Formula & Symmetry & Case & Functional & Result & lab value \\
\hline
CaCl2-type CaBr2 & Pnnm & - & r²SCAN+rVV10 & shear modulus 11.7 GPa; Young's modulus 30.5 GPa; Poisson ratio 0.30; density 3.45 g/cm³; hydrostatic bulk modulus 25.5 GPa; universal anisotropy index 1.4 & density 3.353 g/cm³ (orthorhombic, 298 K) \\
Cs$_{2}$Mn$_{3}$S$_{4}$ & C222 & - & r²SCAN+rVV10 & nearest neighbours (Mn–S) 2.35 Å; nearest neighbours (Cs–S) 3.56 Å & - \\
ScSi/CdZnTe$_{2}$ (110) contact & - & - & r2SCAN meta-GGA & interface energy 0.01 J/m² & - \\
orthorhombic RuB$_{2}$ & - & (010) plane strained biaxially by +1%, remaining dimensions unchanged & DFT (PBEsol) & phonon-limited resistivity at 300 K 31.3 μΩ cm & unstrained RuB2 (orthorhombic layered, puckered boron honeycomb, Pmmn): resistivity 22.5 μΩ cm (315 K, electrical transport) \\